Task: estimate the r²SCAN+U result for Fe$_{3}$OF$_{5}$ (C2/m).
Answer: vibrational entropy (50 K) 10.8 J/(mol K), vibrational entropy (100 K) 48.6 J/(mol K), vibrational entropy (200 K) 135.0 J/(mol K), vibrational entropy (298 K) 204.3 J/(mol K), vibrational entropy (600 K) 346.5 J/(mol K) and vibrational entropy (1000 K) 458.1 J/(mol K)

Q: What does r²SCAN give for ZrSmF$_{7}$ (P2$_{1}$)?
A: The vibrational entropy (50 K) is 23.4 J/(mol K), the vibrational entropy (100 K) is 76.5 J/(mol K), the vibrational entropy (200 K) is 171.9 J/(mol K), the vibrational entropy (298 K) is 243.9 J/(mol K), the vibrational entropy (600 K) is 387.9 J/(mol K) and the vibrational entropy (1000 K) is 499.5 J/(mol K).

Task: estimate the r²SCAN+U result for Ni$_{2}$Y$_{2}$O$_{7}$ (Fd$\bar{3}$m).
Answer: vibrational entropy (50 K) 8 J/(mol K), vibrational entropy (100 K) 34 J/(mol K), vibrational entropy (200 K) 108 J/(mol K), vibrational entropy (298 K) 178 J/(mol K), vibrational entropy (600 K) 340 J/(mol K) and vibrational entropy (1000 K) 473 J/(mol K)

Q: What does r²SCAN give for LaB$_{2}$O$_{4}$Cl (P$\bar{1}$)?
A: The vibrational entropy (50 K) is 12.0 J/(mol K), the vibrational entropy (100 K) is 42.4 J/(mol K), the vibrational entropy (200 K) is 100.8 J/(mol K), the vibrational entropy (298 K) is 147.2 J/(mol K), the vibrational entropy (600 K) is 251.2 J/(mol K) and the vibrational entropy (1000 K) is 341.6 J/(mol K).

Task: estimate the r²SCAN+U result for CaCrO3 (Pnma).
Answer: vibrational entropy (50 K) 2.5 J/(mol K), vibrational entropy (100 K) 15.5 J/(mol K), vibrational entropy (200 K) 52.5 J/(mol K), vibrational entropy (298 K) 86.5 J/(mol K), vibrational entropy (600 K) 161.5 J/(mol K) and vibrational entropy (1000 K) 222.5 J/(mol K)

Task: estimate the r²SCAN+U result for VCr$_{2}$InO$_{6}$ (R3).
Answer: vibrational entropy (50 K) 5 J/(mol K), vibrational entropy (100 K) 28 J/(mol K), vibrational entropy (200 K) 95 J/(mol K), vibrational entropy (298 K) 160 J/(mol K), vibrational entropy (600 K) 308 J/(mol K) and vibrational entropy (1000 K) 429 J/(mol K)

Task: estimate the r²SCAN result for WMg$_{2}$SrN$_{4}$ (Pmn2$_{1}$).
Answer: vibrational entropy (50 K) 11.2 J/(mol K), vibrational entropy (100 K) 38.4 J/(mol K), vibrational entropy (200 K) 99.2 J/(mol K), vibrational entropy (298 K) 152.8 J/(mol K), vibrational entropy (600 K) 269.6 J/(mol K) and vibrational entropy (1000 K) 366.4 J/(mol K)

Q: What does r²SCAN give for Al2O3 (Pbca)?
A: The vibrational entropy (50 K) is 0.5 J/(mol K), the vibrational entropy (100 K) is 4.5 J/(mol K), the vibrational entropy (200 K) is 25.5 J/(mol K), the vibrational entropy (298 K) is 51.5 J/(mol K), the vibrational entropy (600 K) is 119.0 J/(mol K) and the vibrational entropy (1000 K) is 178.0 J/(mol K).
Measurements on Al2O3 (phase not stated) find a standard entropy of 50.9 J/(mol K) (298 K).

Task: estimate the r²SCAN+rVV10 result for HgC4N3H5Cl2 (P21/m).
Answer: vibrational entropy (50 K) 42 J/(mol K), vibrational entropy (100 K) 99 J/(mol K), vibrational entropy (200 K) 183 J/(mol K), vibrational entropy (298 K) 248 J/(mol K), vibrational entropy (600 K) 400 J/(mol K) and vibrational entropy (1000 K) 544 J/(mol K)

Q: What does r²SCAN+rVV10 give for Sn$_{2}$BF$_{7}$ (Pnma)?
A: The vibrational entropy (50 K) is 51 J/(mol K), the vibrational entropy (100 K) is 118 J/(mol K), the vibrational entropy (200 K) is 219 J/(mol K), the vibrational entropy (298 K) is 292 J/(mol K), the vibrational entropy (600 K) is 443 J/(mol K) and the vibrational entropy (1000 K) is 564 J/(mol K).

Q: What does r²SCAN+U give for MnOF2 (P21/c)?
A: The vibrational entropy (50 K) is 9.2 J/(mol K), the vibrational entropy (100 K) is 31.2 J/(mol K), the vibrational entropy (200 K) is 73.2 J/(mol K), the vibrational entropy (298 K) is 104.8 J/(mol K), the vibrational entropy (600 K) is 168.0 J/(mol K) and the vibrational entropy (1000 K) is 217.2 J/(mol K).

Task: estimate the r²SCAN+U result for KMnCO$_{3}$F (P$\bar{6}$c2).
Answer: vibrational entropy (50 K) 16.8 J/(mol K), vibrational entropy (100 K) 53.2 J/(mol K), vibrational entropy (200 K) 116.9 J/(mol K), vibrational entropy (298 K) 164.5 J/(mol K), vibrational entropy (600 K) 261.8 J/(mol K) and vibrational entropy (1000 K) 343.0 J/(mol K)

Task: estimate the r²SCAN result for rubidium tungstate (Rb$_{2}$WO$_{4}$) (C2/m).
Answer: vibrational entropy (50 K) 41.3 J/(mol K), vibrational entropy (100 K) 96.6 J/(mol K), vibrational entropy (200 K) 173.6 J/(mol K), vibrational entropy (298 K) 226.8 J/(mol K), vibrational entropy (600 K) 333.9 J/(mol K) and vibrational entropy (1000 K) 418.6 J/(mol K)

Q: What does r²SCAN+U give for Ru$_{2}$CoSr$_{6}$O$_{12}$ (C2/m)?
A: The vibrational entropy (50 K) is 36 J/(mol K), the vibrational entropy (100 K) is 136 J/(mol K), the vibrational entropy (200 K) is 340 J/(mol K), the vibrational entropy (298 K) is 500 J/(mol K), the vibrational entropy (600 K) is 830 J/(mol K) and the vibrational entropy (1000 K) is 1088 J/(mol K).

Q: What does r²SCAN give for magnesium aluminate spinel (MgAl2O4) (Fd$\bar{3}$m)?
A: The vibrational entropy (50 K) is 1.4 J/(mol K), the vibrational entropy (100 K) is 8.4 J/(mol K), the vibrational entropy (200 K) is 40.6 J/(mol K), the vibrational entropy (298 K) is 79.1 J/(mol K), the vibrational entropy (600 K) is 175.7 J/(mol K) and the vibrational entropy (1000 K) is 258.3 J/(mol K).
Experimentally, it has a standard entropy of 84.535 J/(mol K) (spinel, 298 K).

Task: estimate the r²SCAN+rVV10 result for Al(OH)$_{2}$Cl·2H$_{2}$O (C2/c).
Answer: vibrational entropy (50 K) 13 J/(mol K), vibrational entropy (100 K) 42 J/(mol K), vibrational entropy (200 K) 102 J/(mol K), vibrational entropy (298 K) 158 J/(mol K), vibrational entropy (600 K) 290 J/(mol K) and vibrational entropy (1000 K) 407 J/(mol K)

Task: estimate the r²SCAN+U result for MnBiSbO$_{6}$ (P$\bar{3}$1c).
Answer: vibrational entropy (50 K) 14.4 J/(mol K), vibrational entropy (100 K) 46.8 J/(mol K), vibrational entropy (200 K) 113.4 J/(mol K), vibrational entropy (298 K) 173.7 J/(mol K), vibrational entropy (600 K) 306.9 J/(mol K) and vibrational entropy (1000 K) 415.8 J/(mol K)

Q: What does r²SCAN give for Cd4ZnO5 (I4)?
A: The vibrational entropy (50 K) is 24 J/(mol K), the vibrational entropy (100 K) is 84 J/(mol K), the vibrational entropy (200 K) is 195 J/(mol K), the vibrational entropy (298 K) is 278 J/(mol K), the vibrational entropy (600 K) is 441 J/(mol K) and the vibrational entropy (1000 K) is 566 J/(mol K).

Q: What does r²SCAN give for TiGeO$_{4}$ (P2$_{1}$/c)?
A: The vibrational entropy (50 K) is 3.6 J/(mol K), the vibrational entropy (100 K) is 16.8 J/(mol K), the vibrational entropy (200 K) is 55.2 J/(mol K), the vibrational entropy (298 K) is 92.4 J/(mol K), the vibrational entropy (600 K) is 178.8 J/(mol K) and the vibrational entropy (1000 K) is 250.8 J/(mol K).

Q: What does r²SCAN+rVV10 give for laitakarite (Bi$_{4}$Se$_{3}$)?
A: The vibrational entropy (50 K) is 74.2 J/(mol K), the vibrational entropy (100 K) is 163.1 J/(mol K), the vibrational entropy (200 K) is 273.7 J/(mol K), the vibrational entropy (298 K) is 341.6 J/(mol K), the vibrational entropy (600 K) is 462.7 J/(mol K) and the vibrational entropy (1000 K) is 551.6 J/(mol K).
Measurements on it find a standard entropy of 391 J/(mol K) (powder, 298 K, EMF of concentration cells).

Q: What does r²SCAN give for DyCoSn2 (P-1, no. 2)?
A: The vibrational entropy (50 K) is 24.4 J/(mol K), the vibrational entropy (100 K) is 65.6 J/(mol K), the vibrational entropy (200 K) is 124.4 J/(mol K), the vibrational entropy (298 K) is 162.0 J/(mol K), the vibrational entropy (600 K) is 230.4 J/(mol K) and the vibrational entropy (1000 K) is 280.8 J/(mol K).

Q: What does r²SCAN give for BaAsF$_{7}$ (P$\bar{1}$)?
A: The vibrational entropy (50 K) is 31.5 J/(mol K), the vibrational entropy (100 K) is 81.0 J/(mol K), the vibrational entropy (200 K) is 165.6 J/(mol K), the vibrational entropy (298 K) is 231.3 J/(mol K), the vibrational entropy (600 K) is 369.9 J/(mol K) and the vibrational entropy (1000 K) is 479.7 J/(mol K).

Q: What does r²SCAN+U give for T′-La438 (La4Ni3O8)?
A: The vibrational entropy (50 K) is 28 J/(mol K), the vibrational entropy (100 K) is 104 J/(mol K), the vibrational entropy (200 K) is 255 J/(mol K), the vibrational entropy (298 K) is 375 J/(mol K), the vibrational entropy (600 K) is 614 J/(mol K) and the vibrational entropy (1000 K) is 801 J/(mol K).

Q: What does r²SCAN give for AgBiSCl2 (Cmcm)?
A: The vibrational entropy (50 K) is 44.0 J/(mol K), the vibrational entropy (100 K) is 94.5 J/(mol K), the vibrational entropy (200 K) is 165.5 J/(mol K), the vibrational entropy (298 K) is 212.0 J/(mol K), the vibrational entropy (600 K) is 297.0 J/(mol K) and the vibrational entropy (1000 K) is 360.5 J/(mol K).